Computed values

Crystal  Symmetry  Case  experimental value  Theory  Result
Ti$_8$Hf  Amm2  -  -  DFT (PBEsol)  density of states within about 0.2 eV of the Fermi level 0.961 states/eV per atom
V$_3$RbSb$_5$  P6/mmm  double counting: fixed, kelvin: 600  -  PBEsol+DMFT at 600 K with a fixed double counting  magnetic ions' share of the states at the poorer edge of the gap by DMFT, taken as 0 if there is no gap or a wide band sets it 0.0 %
powellite (calcium molybdate)  -  -  bulk modulus = 83 GPa  PET-OMAD-S (machine-learned potential)  bulk modulus 81 GPa
YLiSF$_2$  Amm2  -  -  DFT (r2SCAN)  magnetic moment 0.00 μB per atom
c-boron phosphide  -  -  BP (F-43m): smallest direct gap = 4.25 eV (film, photo- and electroreflectance)  PBE+D3(BJ)  calculated smallest direct gap 3.473 eV
VNaSe$_2$  R$\bar{3}$m  -  density = 4.63 g/cm³ (type II, NaCrS2 type, 300 K, X-ray density, X-ray diffraction)  r²SCAN+rVV10  density 4.67 g/cm³; energy above competing phases -48 meV/atom; cohesive energy 4.01 eV/atom; states at Fermi level 0.12 per eV per atom
B$_2$AsSb  R3m  -  -  GW (G₀W₀@PBE)  calculated band gap 1.12 eV
LiMn2AlTe4  I-42m  -  -  r²SCAN+rVV10  magnetic moment 0.00 μB per atom